Within PBEsol, body-centered cubic sodium (Na) (remark: doubtful) is found to have an average linear CTE at 300 K of 63.76 ppm/K, an average Grüneisen parameter at 300 K of 1.307, a Cp (300 K) of 26.73 J/(mol K) and a S(298.15 K) of 49.09 J/(mol K). As measured, it has a linear thermal expansion coefficient of 72 10⁻⁶/K (bcc, 298 K), a Grüneisen parameter of 1.2 (bcc), a heat capacity of 28.23 J/(mol K) (bcc) and a standard entropy of 51.21 J/(mol K) (298 K).
Within PBEsol, zinc selenide (ZnSe) (under 1 GPa pressure) is found to have an average linear CTE at 300 K of 6.116 ppm/K, an average Grüneisen parameter at 300 K of 0.727, a Cp (300 K) of 47.36 J/(mol K) and a S(298.15 K) of 71.94 J/(mol K). Experimentally, ZnSe (F-43m) at ambient pressure has a linear thermal expansion coefficient of 7.1 10⁻⁶/K (300 K), a Grüneisen parameter of 0.75 (high-temperature value, thermal expansion) and a standard entropy of 16.8 cal/(mol K) (298 K). Experimentally, ZnSe (sphalerite, F-43m) at ambient pressure has a heat capacity of 49 J/(mol K).
Within a learned potential, quasi-harmonic to first order, at constant pressure, on a structure that the potential relaxed and DFT didn't, La2MgRu (Fm-3m) is found to have a molar heat capacity C_p at 300 K using a machine-learning force field of 97.6 J/(mol K).
Within a learned potential, harmonic, on a structure that the potential relaxed and DFT didn't, CaMgOsH6 (F-43m) (element: H) is found to have a first phononic band gap edge ratio from a machine-learned interatomic potential (upper/lower, 1 when there is no gap) of 1.03, a zero-point energy from a machine-learned potential of 151.1 meV per atom, a S_vib (298 K, MLIP) of 116.1 J/(mol K), a centroid of the H partial VDOS from a machine-learned force field (MLFF) of 1128 cm⁻¹ and a single-axis rms vibrational amplitude of hydrogen at 298 K with a machine learning interatomic potential of 0.163 Å.
Within PBE, rock-salt rubidium hydride (RbH) (remark: doubtful) is found to have an average linear CTE at 300 K of 42.29 ppm/K, an average Grüneisen parameter at 300 K of 1.219, a Cp (300 K) of 41.70 J/(mol K) and a S(298.15 K) of 64.58 J/(mol K).
Within PBEsol, harmonic, thorium oxycarbonate (ThO(CO3)) (Amm2, no. 38) is found to have a PBEsol first phonon gap edge ratio (upper/lower, 1 if gapless) of 1.09, a phonon zero-point energy (ZPE) with the PBEsol functional of 93.6 meV per atom, a phonon entropy at 298 K calculated with the PBEsol functional of 111.6 J/(mol K) and a PBEsol harmonic phonon heat capacity C_V at 298 K of 99.6 J/(mol K).
LaFe2P2 (I4/mmm) (double counting: fixed, kelvin: 600) was studied in PBEsol+DMFT at 600 K with a fixed double counting, paramagnetic, where its E_g (DMFT, paramagnetic) equals 0.0 eV, its mass renormalisation factor within DMFT equals 1.5, its coefficient of the T-linear electronic heat capacity per formula unit in DMFT equals 20.7 mJ/(mol K²), its largest long-time local moment (z component, paramagnetic DMFT) equals 0.5 μB and its maximum instantaneous local moment along a single axis (DMFT) equals 1.85 μB. In experiments on LaFe2P2 (I4/mmm), the band gap is 0 eV (a metal, no gap) and the Sommerfeld coefficient is 19.3 mJ/(mol K²) (by heat capacity, on a polycrystal).
KLiTe (P4/nmm, no. 129) was studied in r2SCAN, harmonic, where its vibrational entropy S_vib at 298 K (r2SCAN) equals 114.3 J/(mol K), its lowest r2SCAN vibrational frequency among modes that double the unit cell (negative for an imaginary mode) equals 28 cm⁻¹, its ω_max(Γ) (r2SCAN, no LO-TO splitting) equals 332 cm⁻¹, its ⟨ω_ph⟩ (r2SCAN) equals 153 cm⁻¹, its zero-point vibrational energy (ZPVE) from the r2SCAN meta-GGA equals 28.5 meV per atom and its r²SCAN minimum phonon frequency (negative if imaginary, otherwise set to 0) equals 0 cm⁻¹.
Within PBEsol+DMFT at 600 K with a fixed double counting, NaNi2S2 (I4/mmm, no. 139) (double counting: fixed, kelvin: 600) is found to have a magnetic-ion character at the poorer band edge in DMFT, set to 0 if gapless or if a wide band determines the gap of 0.0 % and an electronic heat capacity coefficient by DMFT of 20.5 mJ/(mol K²).
Within PBEsol, harmonic, rhombohedral BaTiO3 (R3m) is found to have a PBEsol first phonon gap edge ratio (upper/lower, 1 if gapless) of 1.11, a phonon zero-point energy (ZPE) with the PBEsol functional of 58.1 meV per atom and a phonon entropy at 298 K calculated with the PBEsol functional of 108.0 J/(mol K). Experiment gives BaTiO3 (P4mm) a standard entropy of 107.9 J/(mol K) (298 K).
Within PBEsol, Ca2Bi (I4/mmm, no. 139) is found to have a minimum optical phonon frequency ω_min at the Γ point (imaginary modes negative) of 50.51 cm⁻¹, an average linear CTE at 300 K of 18.21 ppm/K, a basal-plane linear expansion coefficient α_⊥ at 300 K of 20.57 ppm/K, a linear thermal expansion coefficient parallel to the c axis at 300 K of 13.49 ppm/K, an average Grüneisen parameter at 300 K of 1.453 and a Cp (300 K) of 74.25 J/(mol K).
Within PBEsol, harmonic, NiAs-type BaO (P63/mmc) is found to have a PBEsol first phonon gap edge ratio (upper/lower, 1 if gapless) of 1, a phonon zero-point energy (ZPE) with the PBEsol functional of 32.3 meV per atom and a phonon entropy at 298 K calculated with the PBEsol functional of 68.2 J/(mol K). In experiments on BaO (Fm-3m), the standard entropy is 72 J/(mol K) (298.15 K).
ScMg4Rh6P6 (Im-3m) was studied in a learned potential, quasi-harmonic to first order, at constant pressure, on a structure that the potential relaxed and DFT didn't, where its molar heat capacity C_p at 300 K using a machine-learning force field equals 386 J/(mol K).
Within PBEsol, harmonic, Ra2SrF6 (Immm, no. 71) is found to have a PBEsol first phonon gap edge ratio (upper/lower, 1 if gapless) of 1.11, a phonon zero-point energy (ZPE) with the PBEsol functional of 32.7 meV per atom and a phonon entropy at 298 K calculated with the PBEsol functional of 297.0 J/(mol K).
ordered Zn0.75Cd0.25Te (P-43m, no. 215) was studied in PET-OMAD-S (machine-learned potential), where its average linear CTE at 300 K equals 8.220 ppm/K, its average Grüneisen parameter at 300 K equals 0.853, its Cp (300 K) equals 48.54 J/(mol K) and its S(298.15 K) equals 84.66 J/(mol K).
Hf3ZrN4 (Pm-3m) was studied in PBEsol, where its average linear CTE at 300 K equals 6.074 ppm/K, its average Grüneisen parameter at 300 K equals 1.821, its Cp (300 K) equals 160.16 J/(mol K) and its S(298.15 K) equals 170.16 J/(mol K).